Calculated properties

Q: What does r²SCAN give for Al2Cu3Ni (space group Cmmm, orthorhombic)?
A: The interband ε2 (3 eV) is 11 and the interband ε2 (5 eV) is 8.6.

Q: What does HISS+SOC give for Ca2O4Pt(100) surface (space group Pbam, orthorhombic) (8.6 Å film)?
A: The surface electron affinity is 3.68 eV.

Task: estimate the r²SCAN result for Ca3Mg (space group P4/mmm).
Answer: mean energy of a set of vacancies 1.13 eV

Q: What does r²SCAN give for Al6LaPt3 (space group P21/m, monoclinic)?
A: The mean Bader charge (La) is 1.47 e, the mean Bader charge (Pt) is -3.82 e and the mean Bader charge (Al) is 1.66 e.

Task: estimate the r²SCAN result for AsCoFe (space group P-62m, hexagonal).
Answer: formation energy -0.03 eV/atom

Q: What does PET-OMAD-S (machine-learned potential) give for Ag4Hg2Sn2Se3STe4 (space group Cm)?
A: The volume is 29.6 Å³/atom.

Q: What does r2SCAN+rVV10 with HSE06 band edges give for C2/m Ni3Sn4(100) on P63mc BeO(10-10) (remark: this method failed a lab check: a barrier's change between two metals on one substrate)?
A: The electron barrier is 4.84 eV and the hole barrier is 4.75 eV.

Task: estimate the r²SCAN result for FeGaIr2 (space group P4/mmm, tetragonal).
Answer: colour CIELAB (L*) 77, colour CIELAB (a*) -1, colour CIELAB (b*) -1 and colour CIELAB (C*) 1

Q: What does r2SCAN with HSE06 band edges give for a S-on-O antisite defect (S_O) in CaOSZn (space group P63mc, hexagonal)?
A: The zero phonon line (electron capture at charge +1) is 3.74 eV, the relaxation energy (electron capture at charge +1) is 0.74 eV, the mean phonon energy (electron capture at charge +1) is 32 meV, the lower bound on the Huang Rhys factor (electron capture at charge +1) is 23.3, the classical barrier to nonradiative capture (electron capture at charge +1) is 3.04 eV and the emission peak if radiative (electron capture at charge +1) is 3.00 eV.

Q: What does r2SCAN+rVV10 give for AlSnTe3Tl (space group Cmcm, orthorhombic)?
A: The field gradient Vzz (Tl) is 3.61 ×10²¹ V/m², the field gradient's asymmetry (Tl) is 0.66, the field gradient Vzz (Al) is -1.78 ×10²¹ V/m², the field gradient's asymmetry (Al) is 0.50, the quadrupole coupling size (Al) is 6.30 MHz and the highest NQR line (Al) is 1.81 MHz.

Q: What does MS-B86bl give for Y3Ag3Si2Ge (space group P-62m) (remark: doubtful: it includes the strain energy of another functional's geometry)?
A: The formation energy is -0.67 eV/atom.

Q: What does r²SCAN give for AgS6Ti3 (space group P-31c, trigonal)?
A: The colour CIELAB (L*) is 64, the colour CIELAB (a*) is -5, the colour CIELAB (b*) is 9 and the colour CIELAB (C*) is 11.

Task: estimate the r²SCAN result for Co3Zr7 (space group P63mc, hexagonal).
Answer: electrons per atom (filled shells, Zr 4d) 3.1, band centre from the Fermi level (filled shells, Zr 4d) -1.75 eV, electrons per atom (filled shells, Co 3d) 7.9 and band centre from the Fermi level (filled shells, Co 3d) -1.96 eV

Q: What does r²SCAN give for AlCaInSr (space group F-43m, cubic)?
A: The unscreened plasma energy of free electrons is 5.41 eV, the lowest plasmon is 10.28 eV, the plasmonic quality −ε1/ε2 at 633 nm is 0.65, the sunlight absorbed by an opaque piece is 34 %, the daylight through a 10 nm film is 32 % and the mean interband ε2 from 800 to 2500 nm is 14.

Task: estimate the r2SCAN+rVV10 result for C12H15N3O (space group P-1, triclinic).
Answer: gap slope with pressure -88.0 meV/GPa, calculated gap slope with log volume 1.05 eV, calculated least direct gap slope with log volume 1.11 eV and hydrostatic bulk modulus 11.9 GPa

Q: What does r²SCAN give for ScCuIn2 (space group I4/mmm)?
A: The electrons per atom (filled shells, In 5p) is 2.3 and the band centre from the Fermi level (filled shells, In 5p) is -3.23 eV.

Q: What does r2SCAN+rVV10 give for amorphous Si71La18B11 oxynitride with 27% N (remark: a learned potential made the glass)?
A: The mean Born charge (B) is 2.10 e, the mean Born charge (La) is 3.96 e, the mean Born charge (N) is -2.21 e, the mean Born charge (O) is -1.90 e and the mean Born charge (Si) is 3.23 e.

Task: estimate the BEEF-vdW result for LaRhO3 (space group Pnma).
Answer: volume 13.0 Å³/atom
Experiment gives it a volume of 12.43 Å³/atom (294 K, diffraction).

Task: estimate the r2SCAN+rVV10 shifted to the HSE06 gap result for CaSr4Te5 (space group I4/mmm, tetragonal).
Answer: calculated onset above band gap 0.79 eV, onset of direct absorption at 10 per μm 3.34 eV, direct absorption at 589 nm 0.00 per μm and efficiency of an ideal solar cell 0.5 μm thick by direct absorption 2.3 %

Q: What does r²SCAN give for B2CLa (space group R-3m, rhombohedral)?
A: The mean Bader basin volume (La) is 19.8 Å³, the mean Bader basin volume (B) is 8.6 Å³ and the mean Bader basin volume (C) is 14.8 Å³.

Q: What does r²SCAN give for Sr2Pd3GaGe4 (space group P-4m2)?
A: The permittivity at 633 nm (ε1) is -7.6 and the permittivity at 633 nm (ε2) is 15.

Q: What does r2SCAN with HSE06 band edges give for Li at the Mg position (Li_Mg) in BaC4Mg3O12 (space group R32, rhombohedral) (remark: further charges may be stable)?
A: The transition level above valence band (0/-1) is 1.97 eV and the transition level below conduction band (0/-1) is 4.85 eV.

Task: estimate the r²SCAN result for CaPt3P (space group I4mm).
Answer: absorption of a small sphere in water (400 to 700 nm) 15 μm²/μm³ and absorption of a small sphere in water (700 to 1350 nm) 5.2 μm²/μm³

Q: What does r²SCAN give for a defect pair of Al at the La position and an O interstitial (Al_La–O_i) in hexagonal La2O3 (space group P-3m1, trigonal)?
A: The metastable transition level above valence band (0/-1) is 1.55 eV and the metastable transition level above valence band (-1/-2) is 0.89 eV.